DFT results

PBEsol, with the gap widened to HSE06's run on γ-copper iodide finished: electronic permittivity with the gap widened to HSE06's = 5.3, static permittivity with the gap widened to HSE06's = 6.5
LDA run on CoReS4 (Cmmm) finished: volume = 16 Å³ per atom
r²SCAN run on NiSc2SiO6 (R-3) finished: net magnetic moment = 0.2 μB per atom
r²SCAN run on CaLa3Y3 (P-1) finished: elastic constant (C11) = 52.3 GPa, elastic constant (C12) = 16.0 GPa, elastic constant (C13) = 17.5 GPa, elastic constant (C22) = 47.0 GPa, elastic constant (C23) = 17.6 GPa, elastic constant (C33) = 50.5 GPa
r2SCAN+rVV10 run on Cs4NpPu3Se8 (R-3m) finished: mean electron effective mass = 13.00 electron masses
r²SCAN run on Hf4AuAlC2 (P-6m2) finished: mean interband ε2 from 800 to 2500 nm = 26
r²SCAN run on Na2Li5Sn4 (R-3m) finished: unscreened plasma energy of free electrons = 2.89 eV, least unscreened plasma energy over polarisations = 0.78 eV, lowest plasmon = 11.49 eV, sunlight absorbed by an opaque piece = 54 %, daylight through a 10 nm film = 35 %, width of hyperbolic range = 0.14 eV
r²SCAN run on U2PdGa3 (Cm) finished: net magnetic moment = 0.0 μB per atom
GGA-PBEsol run on Hf2NbSb (P4/mmm) finished: lowest optical phonon at the zone centre (negative if imaginary) = 98.66 cm⁻¹, resistivity from phonons at 300 K (in the basal plane) = 27.66 μΩ cm, resistivity from phonons at 300 K (along c) = 17.38 μΩ cm, electron-phonon coupling constant λ = 0.337, electrons' mean free path at 300 K = 6.405 nm
r²SCAN run on Ag3SF (C2/m) finished: field gradient Vzz (S) = 1.16 ×10²¹ V/m², field gradient's asymmetry (S) = 0.39, quadrupole coupling size (S) = 1.94 MHz, highest NQR line (S) = 0.996 MHz, field gradient Vzz (F) = 6.15 ×10²¹ V/m², field gradient's asymmetry (F) = 0.53
r²SCAN run on ZrNiAl-type LaPtSn finished: electron phonon coupling lambda = 0.18, three lowest branches share of lambda = 23 %, superconducting temperature = 0.00 K, superconducting temperature anisotropic = 0.00 K, Sommerfeld coefficient with phonon enhancement = 2.1 mJ/(K² mol of formula units), states of both spins at Fermi level = 0.25 per eV per atom
r²SCAN run on zincblende magnesium sulphide finished: specific heat at 300 K = 0.778 J/(g K)
r²SCAN run on Ag8TeSe6 (Pmn21) finished: energy above hull = 47 meV/atom, cohesive energy = 2.76 eV/atom, density = 6.96 g/cm³, formation energy with spin-orbit coupling = -0.061 eV/atom
r2SCAN+rVV10 run on Cs3TlBi2 (Ibam) finished: elastic constant (C44) = 3.4 GPa, elastic constant (C55) = 8.1 GPa, elastic constant (C66) = 4.7 GPa
r2SCAN+rVV10 run on K6CoS4 (P63mc) finished: switching barrier upper bound = 77.1 meV/atom, polar well depth upper bound = 77.1 meV/atom, non-polar reference's energy above the crystal = 77.1 meV/atom
r2SCAN + SOC run on Ni2CoSi (P4/mmm) finished: orbital moments (spins along c, Co) = 0.050 μB, orbital moments (spins along a, Ni) = 0.010 μB, orbital moments (spins along a, Co) = 0.043 μB
r²SCAN run on Sc4O4S3 (100) (Amm2), terminated by a half-occupied layer of ScO over S finished: outer atoms move out from slab middle (Sc) = -0.17 Å, outer atoms move out from slab middle (O) = -0.01 Å
r2SCAN+rVV10 and HSE06 run on NaGdCl4 (P-1) finished: strongest infrared line = 244 cm-1, strongest infrared line's intensity = 177 km/mol, total infrared intensity = 986 km/mol, highest polar longitudinal frequency = 305 cm-1
r2SCAN+rVV10 run on K4HgP2 (R-3m) finished: volume = 35 Å³ per atom [lab value: volume 35.78 Å³/atom (diffraction)]
optPBE-vdW run on Pd9CdIn2 (P-3m1) finished: formation energy = -0.3 eV per atom
r²SCAN run on MnCmOTe2 (C2/m) finished: sizes of spin moments (with spin-orbit coupling, Mn) = 3.94 μB, sizes of spin moments (with spin-orbit coupling, Cm) = 6.15 μB, net spin moment (with spin-orbit coupling) = 4.14 μB per formula unit
r²SCAN run on Ca3Ru4Si4 (I-43m) finished: permittivity at 633 nm (ε1) = -2.5, permittivity at 633 nm (ε2) = 11
r2SCAN+rVV10 run on IrSb2O5 (Pc) finished: formation energy = -1.3 eV per atom
r2SCAN shifted to the HSE06 gap run on Zr3O3N2 (Cmcm) finished: refractive index at long wavelengths = 2.25, electronic permittivity = 5.05, refractive index at 589 nm = 2.32, birefringence at long wavelengths = 0.154, birefringence at 589 nm = 0.189, Abbe number = 23
HSE run on VOBrCl (C2) finished: computed least direct gap = 2.78 eV
r²SCAN run on antiperovskite tetracobalt nitride finished: lowest optical phonon at the zone centre (negative if imaginary) = 139.5 cm⁻¹
r²SCAN run on NaBS2O8 (P2/c) finished: mean Bader basin volume (Na) = 9.1 Å³, mean Bader basin volume (B) = 1.1 Å³, mean Bader basin volume (S) = 3.5 Å³, mean Bader basin volume (O) = 16.1 Å³
r²SCAN run on Ba3Pd8Bi (R3m) finished: volume = 21 Å³ per atom
r2SCAN+rVV10 run on Cs2AtBr7 (I4/mmm) finished: energy above hull = 63 meV/atom, density = 4.13 g/cm³, formation energy with spin-orbit coupling = -0.913 eV/atom
r²SCAN run on Sr2Pt3AuSi4 (P-4m2) finished: volume = 19 Å³ per atom
HSE run on LuAg2 (P6/mmm) finished: computed band gap = 0.0 eV
r2SCAN+rVV10 run on Tl2ScPuS4 (P2/m) finished: electron mass (along b) = 4.2 m_e, electron mass (at 2° from a) = 5.2 m_e, electron mass (at 2° from the normal to the ab plane) = 23 m_e